At the r²SCAN+rVV10 level, Rb2Ag2SnSe4 in C222, orthorhombic shows a density of 5.00 g/cm³, an energy above competing phases of 68 meV/atom and a cohesive energy of 3.18 eV/atom.
According to r2SCAN meta-GGA, IrPd2In3 in Cmmm, orthorhombic has an interband ε2 (3 eV) of 10 and an interband ε2 (5 eV) of 9.0.
At the GGA-PBEsol level, Ga2O3 in Pbca shows a volume of 9.6 Å³/atom. When Ga2O3 (C2/m) is measured, the volume is 10.44 Å³/atom (273 K, diffraction).
According to optB86b-vdW, a neutral Zn monovacancy (site 2 of 5) in Mg3Zn5O8 in R3m, rhombohedral (48-atom cell) has a calculated widest gap near the Fermi level of 1.131 eV and a calculated gap between filled and empty levels of 0.000 eV.
At the r2SCAN meta-GGA level, TbCoSn2 in P-1 shows a states at the Fermi level per eV per atom of its element (Tb 5d) of 0.29, a states at the Fermi level per eV per atom of its element (Co 3d) of 0.43, a states at the Fermi level per eV per atom of its element (Sn 5s) of 0.016 and a states at the Fermi level per eV per atom of its element (Sn 5p) of 0.16.
At the PET-OMat-S (machine-learned potential) level, Zn3SSe2 in P3m1, trigonal shows a volume of 22.5 Å³/atom.
According to r2SCAN meta-GGA, TaMn2Al5 in I4/mmm has a magnetisation of 0.51 T and a spin polarisation at Fermi level of -19 %.
According to r2SCAN meta-GGA, the (20-21) surface of ReCo in P-6m2 has a surface energy of 3.09 J/m2.
According to r²SCAN+rVV10, a cubic GaN (110)/B3 BeTe (110) junction has a work of separation of 1.04 J/m², a shortest distance across of 1.59 Å and an interface dipole of -1.21 eV.
According to r2SCAN meta-GGA, Tm2Cu(SO4)2(TeO3)2 in P-1, triclinic (remark: without LO-TO splitting) has a top optical phonon of 1186 cm-1.
According to r2SCAN meta-GGA, hexagonal perovskite Ba5Ta4O15 (+1.6% uniaxial strain along [1-100], other dimensions held) has a lowest optical phonon at the zone centre (negative if imaginary) of 57.58 cm⁻¹.
At the r²SCAN+SOC level, holes in K2NiAs2 in Cmcm, orthorhombic (remark: The undoped crystal's own electrons and holes change the coefficient by 10 μV/K or more up to 10¹⁸ per cm³ at 300 K, up to 10²⁰ at 600 K and up to 10²⁰ at 900 K, and the second set's often at heavier doping and lower temperature too. Those values, of which some even have their sign reversed, hang on the gap, and on giving electrons and holes the same relaxation time. r2SCAN usually makes a gap too narrow. HSE06 gives these bands a gap of 1.41 eV) shows a highest power factor over relaxation time (300 K) of 21 ×10¹⁰ W/(m K² s), a highest power factor over relaxation time (600 K) of 26 ×10¹⁰ W/(m K² s) and a highest power factor over relaxation time (900 K) of 24 ×10¹⁰ W/(m K² s).
At the r²SCAN+rVV10 level, C7H6AgF3N2O2 in P-1, triclinic shows an elastic constant (C11) of 29.8 GPa, an elastic constant (C12) of 19.9 GPa, an elastic constant (C13) of 15.7 GPa, an elastic constant (C22) of 33.0 GPa, an elastic constant (C23) of 14.0 GPa and an elastic constant (C33) of 28.6 GPa.
At the r²SCAN+rVV10 level, NaAgTiCl6 in P312, trigonal shows a nearest neighbours (Ti–Cl) of 2.36 Å, a nearest neighbours (Ag–Cl) of 2.70 Å and a nearest neighbours (Na–Cl) of 2.80 Å.
At the r2SCAN meta-GGA level, Tutton salt Rb2Cu(SO4)2·6H2O shows an electron density of states mass of 14 m_e, an effective density of conduction states at 300 K of 1.3e+21 per cm³, a distance to the next conduction band of its spin of 0.00 eV, a distance to the conduction bottom of the other spin of 3.07 eV, a hole density of states mass of 13 m_e and an effective density of valence states at 300 K of 1.2e+21 per cm³.
According to r2SCAN meta-GGA, W2B3 in Imm2, orthorhombic has an interband ε2 (0.5 eV) of 35, an interband ε2 (0.75 eV) of 41, an interband ε2 (1 eV) of 41, an interband ε2 (1.25 eV) of 29, an interband ε2 (1.5 eV) of 22 and an interband ε2 (2 eV) of 22.
According to PET-OMAD-S (machine-learned potential), IrIn3 (110) in Pnma, orthorhombic (11.1 Å film) has a surface energy of 0.92 J/m2.
According to GGA-PBEsol, RbSnAs in P3m1, trigonal (remark: doubtful: two programs disagree under PBEsol) has a lowest optical phonon at the zone centre (negative if imaginary) of 66.54 cm⁻¹.
According to r2SCAN meta-GGA, TiNbMn2 in P4/mmm, tetragonal has a plasma frequency of 5.45 eV, a rms Fermi velocity of 5.67 ×10⁵ m/s, a resistivity times mean free path of 10.1 ×10⁻¹⁶ Ω m², a lowest plasma frequency of 5.38 eV, a highest plasma frequency of 5.48 eV and a resistivity times mean free path along best axis of 10.0 ×10⁻¹⁶ Ω m².
At the r2SCAN meta-GGA level, AgRhS2 in P-3m1, trigonal (on the lattice of NaRhS2) (remark: without LO-TO splitting) shows a top optical phonon of 300 cm-1.
At the rMS-RPBEl level, NiAu3 in I4/mmm, tetragonal shows a mean Fermi velocity of 5.345 10⁵ m/s.
At the r2SCAN meta-GGA level, MgAuAs in P6_3mc, hexagonal shows a volume of 22.3 Å³/atom.
At the r²SCAN+U level, Na2CaVO(PO4)2 in Pnma, orthorhombic shows a rms displacement at 298 K (V, a) of 0.063 Å, a rms displacement at 298 K (V, b) of 0.069 Å, a rms displacement at 298 K (V, c) of 0.070 Å, a rms displacement at 298 K (P, a) of 0.064 Å, a rms displacement at 298 K (P, b) of 0.066 Å and a rms displacement at 298 K (P, c) of 0.064 Å.
At the r²SCAN with HSE06 band edges level, Pb incorporated on the Bi sublattice in BiCuPtS3 in P2_12_12_1, orthorhombic shows a transition level above valence band (0/-1) of 0.01 eV and a transition level below conduction band (0/-1) of 1.26 eV.